Calculated properties

| compound | symmetry | method | remark | E_f [eV/atom] | experiment |
|---|---|---|---|---|---|
| Fe1 Ni14 W1 | P4/mmm | r²SCAN | - | -0.01 | - |
| LiSrGe2 | Pnma | r²SCAN | - | -0.61 | - |
| LaScTe2 | R3m | r2SCAN+rVV10 | - | -1.56 | - |
| Fr3 O8 S2 | C2/m | r²SCAN | - | -1.77 | - |
| O10 P3 Sn2 | Cm | MACE-MPA-0 (machine-learned potential) | doubtful: it relaxed to a cell whose proportions differ from the given one's by over 8% | -2.07 | - |
| Hf2 O8 Ti1 W1 | Immm | r²SCAN | - | -3.14 | - |
| Ba4 O12 Ti3 Zr1 | R-3m | r²SCAN | - | -3.43 | - |
| Ac3 Na1 Se4 | Cmmm | r2SCAN+rVV10 | - | -2.08 | - |
| Ge3 Si5 Ti4 | Cm | HSE06 | - | -0.51 | - |
| ZrSeS | P2/m | LDA | doubtful: it includes the strain energy of another functional's geometry | -1.51 | - |
| As4 Ca2 Mg1 Mn4 O4 Sm2 | I4/mmm | r²SCAN | - | -1.99 | - |
| (BF3)(PF3) | P21/c | r2SCAN+rVV10 | - | -2.75 | - |
| rock-salt ScS | Fm-3m | r²SCAN | - | -2.11 | formation enthalpy = -413 kJ/mol (powder, 298 K, mass-loss Knudsen effusion) |
| Cu2 Pd5 Pt1 | I4/mmm | r2SCAN+SOC | - | -0.08 | - |
| B1 Ge2 Os3 Sc3 | P-6 | r²SCAN | - | -0.58 | - |
| Br2 Ga1 Pd5 | I4/mmm | r²SCAN | - | -0.37 | - |
| Al4 In2 O9 | P-3c1 | r²SCAN | - | -2.74 | - |
| Cu6 In1 Sn1 | P-6m2 | GAM | - | -0.08 | - |
| MgHf2O5 | Cmcm | HSE06 | - | -3.40 | - |
| C10H16Ag2I4N4 | P-1 | r2SCAN+rVV10 | - | -0.14 | - |
| Ir2 La1 P1 Sn1 | P4/nmm | r²SCAN | - | -0.93 | - |
| bismuth nickel oxide | Imma | r²SCAN | - | -1.16 | - |
| La1 Ni4 P3 | P4/mmm | r²SCAN | - | -0.83 | - |
| Hg3 Mg5 | Cmmm | LDA | doubtful: it includes the strain energy of another functional's geometry | -0.41 | Hg3 Mg5 (P63/mcm): formation enthalpy = -217 kJ/mol (298 K, Knudsen effusion mass spectrometry) |
| NaInOS | Pmc21 | r²SCAN | - | -1.41 | - |
| Ba1 Cu1 Pt1 Zn1 | R3m | r²SCAN | - | -0.52 | - |
| C20H20F4N8O10 | P-1 | r2SCAN+rVV10 | - | -0.54 | - |
| Bi1 O5 Y2 | P21/c | r2SCAN+rVV10 | - | -2.82 | - |
| O5 Rh1 Sr2 | Pna21 | r²SCAN | - | -1.94 | - |
| Al2 Ca3 Cu6 | Im-3m | r²SCAN | - | -0.19 | - |
| Hg1 O1 Se1 Tl4 | P21/m | r2SCAN+rVV10 | - | -0.43 | - |
| Ge2 Li8 Se7 Te1 | P21/m | r2SCAN+rVV10 | - | -1.03 | - |